Computed values

At the r2SCAN meta-GGA level, the lead zirconate (010) surface in Cm (outermost layer O, subsurface O and 2 Zr, from the bulk band edges) shows a VBM depth below vacuum of 5.7 eV. At the HSE06+SOC level, Al0.1875Ga0.8125N/Al0.0625Ga0.9375N on GaN(0001) shows a conduction-band edge of the second layer above that of the first layer of -0.131 eV, a calculated energy gap of the first layer of 3.57 eV and a calculated energy gap of the second layer of 3.35 eV. According to r2SCAN meta-GGA, NiSiTe in Pca2₁ (T/K = 600) has a median mean free path Λ of thermal energy carriers of 30 nm, a median phonon group velocity (heat-carrying modes) of 2.8 km/s and a median lifetime of the phonons responsible for heat conduction of 9.3 ps. According to r2SCAN meta-GGA, CoGa in C2/m has a net magnetization of 0.0 μ_B/atom. At the r2SCAN+U level, LaFePoO₆ in P-31c shows a magnitude of m_s(Fe) with SOC of 4.02 μB. According to r2SCAN shifted to the HSE06 gap, KCu2H3Se2O10 in C2/m has a refractive index (589 nm, 24° from c) of 1.71, a refractive index n_b at 589 nm of 1.73 and a real part of the refractive index at 589 nm with the electric field 52° off the a axis of 1.79. At the r2SCAN meta-GGA level, CaMgF4 in C2/c (at 600 K) shows an a-axis lattice thermal conductivity of 2.8 W/mK, a lattice thermal conductivity along the b axis of 2.1 W/mK and a lattice thermal conductivity κ_l in the c direction of 2.8 W/mK. According to r2SCAN+rVV10, the ZnScInSe₃ (010) surface in Cmcm (outermost layer half a plane of In, subsurface 2 Se, from the bulk band edges) has a surface electron affinity of 3.1 eV. According to r2SCAN meta-GGA, Pd₅PbP in P4/mmm has a CIE L* of 82, a CIE 1976 a* coordinate of -1, a CIELAB b* (+ yellow, − blue) of 5 and a CIE 1976 a,b chroma of 5. At the PET-MAD-S 1.6 (machine-learned potential) level, Na2AlI3 in Immm shows a lowest Γ-point phonon frequency excluding acoustic modes (imaginary reported as negative) of -38.13 cm-1. At the r2SCAN+rVV10 level, CuPd(110) on C-ended MoC(0001) (tungsten carbide structure) shows a work of separation of 4.63 J/m2, an effective work of adhesion min(W_sep, 2γ_metal) of 3.90 J/m2, a wetting angle θ of 0 ° and a separation between the metal and substrate slabs of 1.51 Å. According to DFT (PBEsol), ordered Cd₀.₆Hg₀.₄S in Imm2 (biaxial ε_∥ = -0.75%, (001) plane) (remark: doubtful: the gap is so narrow that the bands may be inverted) has a hole conductivity effective mass (directional harmonic mean) of 0.116 m0. According to r2SCAN+rVV10, ordered Ga₀.₅Al₀.₅Sb in I-42d (T/K = 300) has a cubic-to-harmonic force ratio in percent at classical thermal displacements of 17, a percent 4-phonon contribution to τ⁻¹ of heat-carrying phonons of 19 and a percentage contribution of tunneling to thermal conductivity of 0.00. At the r2SCAN+rVV10 level, CH₃Cl₃Te in P2₁/c shows an effective mass of electrons at an angle of 9° to the crystallographic a axis of 0.76 m0, an electron effective mass along b of 1.4 m0 and a conduction-band effective mass at 9° from the normal to the (001) plane of 3.3 m0. According to r2SCAN meta-GGA, SrCa₃Ti₄O₁₂ in Pm has a mean on-site force constant Φ_ii of Sr of 146 N/m, a mean on-site force constant Φ_ii of Ca of 104 N/m, a mean on-site force constant Φ_ii of Ti of 323 N/m and a mean on-site force constant Φ_ii of O of 184 N/m. At the DFT (PBEsol) level, Zr₂PtPdGa₂ in P-6m2 shows a formation energy per atom of -0.9 eV atom⁻¹. At the DFT (PBEsol) level, BaPb2O3 in C2/c shows an average volume per atom of 21 Å³ per atom. At the PET-OMAD-S (machine-learned potential) level, Ti2W3 in R-3m (remark: without LO-TO splitting) shows a highest phonon wavenumber at q = 0 (without LO–TO splitting) of 281 cm-1. At the r2SCAN meta-GGA level, K₂SmMoO₄(PO₄) in Ibca (T/K = 300) shows an a-axis lattice thermal conductivity of 0.68 W/mK, a lattice thermal conductivity along the b axis of 0.66 W/mK and a lattice thermal conductivity κ_l in the c direction of 0.69 W/mK. According to HSE06 hybrid DFT, substitutional Te on the Mo site (site 1 of 2) in β-magnesium molybdate (1 out of 4) has a calculated max. energy gap near E_F of 4.814 eV and a calculated energy of the lowest unoccupied state relative to the highest occupied state of 4.814 eV. In experiments on undoped MgMoO4 (C2/m), the band gap is 4.97 eV (single crystal, optical absorption edge). According to r2SCAN meta-GGA, Mn₂Fe in C2/c has a bulk modulus B_0 of 86 GPa. According to r2SCAN+rVV10, Tl(0001) on Mo2C(111) (ζ-Fe2N structure) has a work of separation of 1.96 J/m2, an effective work of adhesion min(W_sep, 2γ_metal) of 0.94 J/m2, a wetting angle θ of 0 ° and a separation between the metal and substrate slabs of 1.66 Å. At the r2SCAN meta-GGA level, La2CoAl4Ge2 in I4/mmm shows a minimum Co–Al interatomic distance of 2.46 Å, a minimum Al–Ge interatomic distance of 2.78 Å and a minimum La–Ge interatomic distance of 3.05 Å. At the r2SCAN meta-GGA level, SrCaMgAg in F-43m shows a bulk modulus B_0 of 27 GPa.